Computed values

TiCu6Zn [C2/m]
functional: r²SCAN
formation energy relative to the convex hull: 18 meV/atom
crystal binding energy relative to isolated atoms: 3.77 eV atom⁻¹
DOS at the Fermi level: 0.34 per eV per atom
unenhanced Sommerfeld coefficient γ: 6.48 mJ/(mol K²)
volumetric mass density: 8.37 g/cm³

hexagonal Al3In2Ba3 [P6_3/mmc]
functional: r²SCAN
formation energy relative to the convex hull: 5 meV/atom
crystal binding energy relative to isolated atoms: 3.14 eV atom⁻¹
DOS at the Fermi level: 0.41 per eV per atom
unenhanced Sommerfeld coefficient γ: 7.68 mJ/(mol K²)
volumetric mass density: 4.85 g/cm³

orthorhombic Ga8Ag3Ho3 [Immm]
functional: r²SCAN
formation energy relative to the convex hull: 0.0 meV/atom
DOS at the Fermi level: 0.20 per eV per atom
unenhanced Sommerfeld coefficient γ: 6.4 mJ/(mol K²)
volumetric mass density: 8.81 g/cm³

tetragonal NiSr2TeO6 [I4/m]
functional: r2SCAN+U
Cv (T = 50 K): 37 J/(mol K)
Cv (T = 100 K): 95 J/(mol K)
Cv (T = 200 K): 164 J/(mol K)
Cv (T = 298 K): 199 J/(mol K)
Cv (T = 600 K): 234 J/(mol K)
Cv (T = 1000 K): 243 J/(mol K)

rhombohedral GaZn4 [R-3m]
functional: r²SCAN
formation energy relative to the convex hull: 58 meV/atom
crystal binding energy relative to isolated atoms: 1.69 eV atom⁻¹
DOS at the Fermi level: 0.29 per eV per atom
unenhanced Sommerfeld coefficient γ: 3.35 mJ/(mol K²)
volumetric mass density: 7.31 g/cm³

rhombohedral In3TeSe3 [R-3]
functional: r2SCAN+rVV10
S_vib at 50 K: 57.4 J/(mol K)
S_vib at 100 K: 134.4 J/(mol K)
S_vib at 200 K: 239.4 J/(mol K)
S_vib at 298 K: 305.9 J/(mol K)
S_vib at 600 K: 425.6 J/(mol K)
S_vib at 1000 K: 514.5 J/(mol K)

orthorhombic Pt4Ni3 [Immm], double counting: fixed, bands: r2scan, kelvin: 600
functional: r2SCAN+DMFT at 600 K with a fixed double counting
smaller of the magnetic-ion shares of the valence and conduction band edge states in DMFT, taken as 0 when no gap exists or a wide band sets it: 0.00 %
electronic heat capacity coefficient by DMFT: 44.8 mJ/(mol K²)

orthorhombic Ca5BaSi2O2 [Imm2]
functional: GGA-PBEsol
directionally averaged linear coefficient of thermal expansion (CTE) at 300 K: 13.45 10⁻⁶/K
Grüneisen constant γ at 300 K: 1.347
C_p at 300 K: 232.7 J/(mol K)
entropy at 298.15 K: 308.2 J/(mol K)

orthorhombic CrMnSb2O8 [Cmmm]
functional: r2SCAN+U
S_vib at 50 K: 7 J/(mol K)
S_vib at 100 K: 35 J/(mol K)
S_vib at 200 K: 114 J/(mol K)
S_vib at 298 K: 190 J/(mol K)
S_vib at 600 K: 364 J/(mol K)
S_vib at 1000 K: 508 J/(mol K)

NiNbP2 [P63/mmc], on the lattice of NiMoP2
functional: PBEsol+DMFT
Sommerfeld coefficient γ: 3.912 mJ/(mol K²)

triclinic RhPd3Ag3O8 [P-1]
functional: r²SCAN
formation energy relative to the convex hull: 87 meV/atom
crystal binding energy relative to isolated atoms: 3.73 eV atom⁻¹
DOS at the Fermi level: 0.06 per eV per atom
unenhanced Sommerfeld coefficient γ: 2.1 mJ/(mol K²)
volumetric mass density: 6.95 g/cm³

cubic SnAlPt [F-43m]
functional: GGA-PBEsol
directionally averaged linear coefficient of thermal expansion (CTE) at 300 K: 10.08 10⁻⁶/K
Grüneisen constant γ at 300 K: 1.855
C_p at 300 K: 72.63 J/(mol K)
entropy at 298.15 K: 105.30 J/(mol K)

rhombohedral Sc2GeBr2 [R-3m]
functional: r2SCAN+rVV10
S_vib at 50 K: 16.5 J/(mol K)
S_vib at 100 K: 58.0 J/(mol K)
S_vib at 200 K: 126.0 J/(mol K)
S_vib at 298 K: 171.5 J/(mol K)
S_vib at 600 K: 256.0 J/(mol K)
S_vib at 1000 K: 319.5 J/(mol K)

cubic Ni4Co25 [I-43m]
functional: r²SCAN
formation energy relative to the convex hull: 72 meV/atom
crystal binding energy relative to isolated atoms: 4.66 eV atom⁻¹
DOS at the Fermi level: 0.96 per eV per atom
unenhanced Sommerfeld coefficient γ: 65.5 mJ/(mol K²)
volumetric mass density: 9.01 g/cm³

tetragonal PtRhFe6 [P4/mmm]
functional: r²SCAN
formation energy relative to the convex hull: 26 meV/atom
crystal binding energy relative to isolated atoms: 5.05 eV atom⁻¹
DOS at the Fermi level: 0.51 per eV per atom
unenhanced Sommerfeld coefficient γ: 9.52 mJ/(mol K²)
volumetric mass density: 10.25 g/cm³
formation energy with SOC: -0.158 eV atom⁻¹

CuMn2InTe4 [I-42m]
functional: a learned potential, quasi-harmonic to first order, at constant pressure, without any electrons' part, on a structure that the potential relaxed and DFT didn't
heat capacity at constant pressure at 300 K by a learned potential: 193.6 J/(mol K)

orthorhombic VCsO3 [Pbcm]
functional: r²SCAN
S_vib at 50 K: 26.0 J/(mol K)
S_vib at 100 K: 59.0 J/(mol K)
S_vib at 200 K: 108.0 J/(mol K)
S_vib at 298 K: 144.0 J/(mol K)
S_vib at 600 K: 218.0 J/(mol K)
S_vib at 1000 K: 278.5 J/(mol K)

monoclinic GaPdTeO6 [C2/c]
functional: r²SCAN
S_vib at 50 K: 7.2 J/(mol K)
S_vib at 100 K: 31.5 J/(mol K)
S_vib at 200 K: 93.6 J/(mol K)
S_vib at 298 K: 151.2 J/(mol K)
S_vib at 600 K: 282.6 J/(mol K)
S_vib at 1000 K: 391.5 J/(mol K)

Ti2Ta2Zn [Fmmm], (010) surface, 4.3 Å film
functional: PBEsol+DMFT
Sommerfeld coefficient γ: 17.685 mJ/(mol K²)

tetragonal BiIr2Ca5 [I4/mcm]
functional: r²SCAN
formation energy relative to the convex hull: 3 meV/atom
crystal binding energy relative to isolated atoms: 3.98 eV atom⁻¹
DOS at the Fermi level: 0.40 per eV per atom
unenhanced Sommerfeld coefficient γ: 7.60 mJ/(mol K²)
volumetric mass density: 5.95 g/cm³
formation energy with SOC: -0.581 eV atom⁻¹

tetragonal Mo2WNb [P4/mmm]
functional: r²SCAN
formation energy relative to the convex hull: 16 meV/atom
crystal binding energy relative to isolated atoms: 6.51 eV atom⁻¹
DOS at the Fermi level: 0.46 per eV per atom
unenhanced Sommerfeld coefficient γ: 4.32 mJ/(mol K²)
volumetric mass density: 12 g/cm³
formation energy with SOC: -0.085 eV atom⁻¹

AcRhBr [R-3m]
functional: r2SCAN+rVV10
formation energy relative to the convex hull: 25 meV/atom
crystal binding energy relative to isolated atoms: 5.11 eV atom⁻¹
DOS at the Fermi level: 0.22 per eV per atom
unenhanced Sommerfeld coefficient γ: 1.53 mJ/(mol K²)
volumetric mass density: 7.49 g/cm³
formation energy with SOC: -1.398 eV atom⁻¹

rhombohedral Cr2C3N6 [R-3c]
functional: r²SCAN
equilibrium volume at 300 K: 11.19 Å³/atom
density ρ at T = 300 K: 3.02 g/cm³
static bulk modulus B_0: 90 GPa
B(0 K): 88 GPa
B(300 K): 88 GPa
Cp at 300 K: 169 J/(mol K)

hexagonal Sn3CoHf5 [P6_3/mcm]
functional: r2SCAN+DMFT at 600 K with a fixed double counting
smaller of the magnetic-ion shares of the valence and conduction band edge states in DMFT, taken as 0 when no gap exists or a wide band sets it: 0.00 %
electronic heat capacity coefficient by DMFT: 19.62 mJ/(mol K²)

monoclinic NaYS2O8 [P2_1/m]
functional: r²SCAN
S_vib at 50 K: 18 J/(mol K)
S_vib at 100 K: 65 J/(mol K)
S_vib at 200 K: 154 J/(mol K)
S_vib at 298 K: 224 J/(mol K)
S_vib at 600 K: 384 J/(mol K)
S_vib at 1000 K: 523 J/(mol K)

orthorhombic Al3Pt5 [Pbam]
functional: r²SCAN
formation energy relative to the convex hull: 0.0 meV/atom
crystal binding energy relative to isolated atoms: 5.86 eV atom⁻¹
DOS at the Fermi level: 0.29 per eV per atom
unenhanced Sommerfeld coefficient γ: 5.52 mJ/(mol K²)
volumetric mass density: 15.09 g/cm³
formation energy with SOC: -0.923 eV atom⁻¹
observed: density = 15.342 g/cm³ (X-ray), formation enthalpy = -704 kJ/mol, or -0.9121 eV/atom (quoted from the de Boer and Pretorius compilations)

orthorhombic Ga3Cu2Zr2 [Cmcm]
functional: r²SCAN
formation energy relative to the convex hull: 9 meV/atom
crystal binding energy relative to isolated atoms: 4.46 eV atom⁻¹
DOS at the Fermi level: 0.25 per eV per atom
unenhanced Sommerfeld coefficient γ: 4.13 mJ/(mol K²)
volumetric mass density: 7.54 g/cm³

trigonal AlMoSi [P3_212]
functional: PBEsol+DMFT
Sommerfeld coefficient γ: 4.677 mJ/(mol K²)

Ho3Cu4Si4 [Immm]
functional: r²SCAN
formation energy relative to the convex hull: 0.0 meV/atom
DOS at the Fermi level: 0.20 per eV per atom
unenhanced Sommerfeld coefficient γ: 5.2 mJ/(mol K²)
volumetric mass density: 7.92 g/cm³

tetragonal MgLa2Ge2 [P4/mbm]
functional: r²SCAN
formation energy relative to the convex hull: 0.0 meV/atom
crystal binding energy relative to isolated atoms: 4.32 eV atom⁻¹
DOS at the Fermi level: 0.34 per eV per atom
unenhanced Sommerfeld coefficient γ: 4.00 mJ/(mol K²)
volumetric mass density: 5.68 g/cm³

triclinic Ti4La3BaO12 [P1]
functional: r2SCAN+U
Cv (T = 50 K): 68 J/(mol K)
Cv (T = 100 K): 176 J/(mol K)
Cv (T = 200 K): 330 J/(mol K)
Cv (T = 298 K): 404 J/(mol K)
Cv (T = 600 K): 470 J/(mol K)
Cv (T = 1000 K): 488 J/(mol K)

BaSnV2O8 [P-3]
functional: r²SCAN
Cv (T = 50 K): 52 J/(mol K)
Cv (T = 100 K): 110 J/(mol K)
Cv (T = 200 K): 182 J/(mol K)
Cv (T = 298 K): 222 J/(mol K)
Cv (T = 600 K): 271 J/(mol K)
Cv (T = 1000 K): 288 J/(mol K)